HoAu3 in C2/m by PBE => formation energy from the elements -0.7 eV atom⁻¹
monoclinic Hf₃GeO₈ in C2/m, #12 by PBE => calculated lowest direct band-gap energy E_dir 2.292 eV
tetragonal AuReTh₄ in I422, #97 by r2SCAN => D_calc 13.48 g cm⁻³, energy relative to the most stable decomposition products 84 meV/atom, energy of cohesion 5.97 eV atom⁻¹, DOS at EF 1.05 per eV per atom
orthorhombic CoBeSiO₄ in I2₁2₁2₁, #24 by r2SCAN+U => formation energy from the elements -2.5 eV atom⁻¹
orthorhombic Tl₅Cs₃ in Cmcm, #63 by r2SCAN+rVV10 => D_calc 6.56 g cm⁻³, energy relative to the most stable decomposition products 121 meV/atom, energy of cohesion 1.84 eV atom⁻¹, DOS at EF 0.59 per eV per atom
cubic Na₂RbAs in Fm3̄m, #225 by r2SCAN => formation energy from the elements -0.5 eV atom⁻¹
rhombohedral LaKO₂ in R3̄m, #166 by WC => calculated bandgap energy 3.8 eV
trigonal AlBaGeH in P3m1, #156 by BLYP => V/N 23 Å3/atom [experimental value: volume = 21.32 Å³/atom (300 K, diffraction)]
Rb3Pd2CuTe2 in Cm, no spin by r2SCAN => D_calc 5.35 g cm⁻³, energy of cohesion 3.00 eV atom⁻¹
orthorhombic FeHfSi in Pnma, #62 by PET-OMAD-S (machine-learned potential) => K0 179 GPa
HfTa2B6 in P63/mmc by r2SCAN => formation energy from the elements -0.8 eV atom⁻¹
CaS2 in P63/mmc by HSE06+D3 => calculated bandgap energy 3.1 eV